Calculated properties

When K3LiHf2Te6 (C2/m) is calculated with r²SCAN+rVV10, the average volume per atom is 31.9 Å^3/atom.
When trigonal LaYCu₂O₄ (P3̄m1, trigonal) is calculated with TM, the average volume per atom is 16.7 Å^3/atom.
When orthorhombic InSbTe (Pnma, orthorhombic) is calculated with r²SCAN+rVV10, the average volume per atom is 33.4 Å^3/atom.
We ran r²SCAN+rVV10 on orthorhombic La₂OSe₂ (Pnma, orthorhombic) and found that its average volume per atom is 25.1 Å^3/atom.
When B2 MnPd is calculated with DFT-LDA (remark: not the ground state), the average volume per atom is 13.9 Å^3/atom. Experimentally, it has a volume of 15.63 Å³/atom (diffraction).
When orthorhombic Sc₂TiRh₃ (Cmmm, orthorhombic) is calculated with r²SCAN, the average volume per atom is 16.0 Å^3/atom.
We ran r²SCAN on rhombohedral Rb₂TiTeO₆ (R3, rhombohedral) and found that its average volume per atom is 15.9 Å^3/atom.
We ran GGA-PBEsol on ZrTi2Os3 (P-3m1) and found that its average volume per atom is 15.3 Å^3/atom.
We ran HSE on tetragonal Mg₂Ti₂Ir₂InAl (P4̄m2, tetragonal) and found that its average volume per atom is 15.6 Å^3/atom.
When tetragonal ScRh (P4/mmm, tetragonal) is calculated with r²SCAN, the average volume per atom is 16.5 Å^3/atom. Measurements on ScRh (Pm-3m) find a volume of 16.45 Å³/atom (diffraction).
When trigonal Ge₃TeSe₂ (P3̄m1, trigonal) is calculated with r²SCAN+rVV10, the average volume per atom is 25.2 Å^3/atom.
When trigonal CsCu₃O₂ (P3̄m1, trigonal) is calculated with r²SCAN+rVV10, the average volume per atom is 20.1 Å^3/atom. In the lab, CsCu3O2 (P-3m1) shows a volume of 21.65 Å³/atom (diffraction).
When orthorhombic Zr₈Au₄Zn₃Hg (Immm, orthorhombic) is calculated with GGA-PBEsol, the average volume per atom is 18.7 Å^3/atom.
When trigonal HfSi₄C₅ (P3m1, trigonal) is calculated with GFN1-xTB (tight binding), the average volume per atom is 12.3 Å^3/atom.
When tetragonal Ag₃Co (I4/mmm, tetragonal) is calculated with HSE (remark: not the ground state), the average volume per atom is 16.7 Å^3/atom.
When cubic ZrFeRhGa (F4̄3m, cubic) (at 3 GPa) is calculated with HSE, the average volume per atom is 14.3 Å^3/atom.
When monoclinic LiAl(SeO₄)₂ (C2, monoclinic) is calculated with r²SCAN, the average volume per atom is 15.9 Å^3/atom.
We ran r²SCAN+rVV10 on monoclinic Sn₃Hg₃Se₂Te₄ (Cm, monoclinic) and found that its average volume per atom is 28.0 Å^3/atom.
We ran r²SCAN+D3(BJ) on tetragonal ordered Mg₀.₅Cd₀.₅Te (P4̄m2, tetragonal) and found that its average volume per atom is 33.8 Å^3/atom.
We ran r²SCAN on trigonal MgCr₂N₃ (P3̄m1, trigonal) and found that its average volume per atom is 9.0 Å^3/atom.
We ran r²SCAN+rVV10 on tetragonal CsRh₄Ga₂Ge₂ (I4/mmm, tetragonal) and found that its average volume per atom is 19.5 Å^3/atom.
When monoclinic Y₇ScO₁₂ (C2/c, monoclinic) is calculated with r²SCAN, the average volume per atom is 14.5 Å^3/atom.
When tetragonal Rb₂SnH₅F (I4mm, tetragonal) is calculated with r²SCAN, the average volume per atom is 17.5 Å^3/atom.
When hexagonal ScAgSn (P6₃mc, hexagonal) is calculated with r²SCAN, the average volume per atom is 21.5 Å^3/atom. Experimentally, ScAgSn (P-62m) has a volume of 20.94 Å³/atom (293 K, diffraction).
When monoclinic SrMoON₂ (P2₁/c, monoclinic) is calculated with r²SCAN, the average volume per atom is 13.2 Å^3/atom.
When ScZr2C3 (C2/m) is calculated with r²SCAN, the average volume per atom is 13.8 Å^3/atom.
We ran r²SCAN on tetragonal Ba₂Ag₄Ga₃Sn (P4̄m2, tetragonal) and found that its average volume per atom is 24.3 Å^3/atom.
We ran r²SCAN+rVV10 on TiMnTe4 (C2/m) (at 2 GPa) and found that its average volume per atom is 25.8 Å^3/atom.
When orthorhombic ZnAlSbTe (Pmm2, orthorhombic) is calculated with r²SCAN, the average volume per atom is 29.1 Å^3/atom.
When MoRu2 (Cmcm) is calculated with r²SCAN, the average volume per atom is 14.2 Å^3/atom.
When cubic Sr₄Ag (Pm3̄m, cubic) is calculated with r²SCAN, the average volume per atom is 49.9 Å^3/atom.
When LiMn2O2(SO4)2 (P1) is calculated with r²SCAN+U, the average volume per atom is 11.5 Å^3/atom.